Calculated properties

1. ZnGeS2 (P6_3mc): HSE06 calculated band-gap energy 2.01 eV
2. nickel monoxide (R-3m): PBEsol calculated band-gap energy 0.72 eV; vs measured: band gap = 4.0 eV (powder, O K-edge x-ray emission and absorption)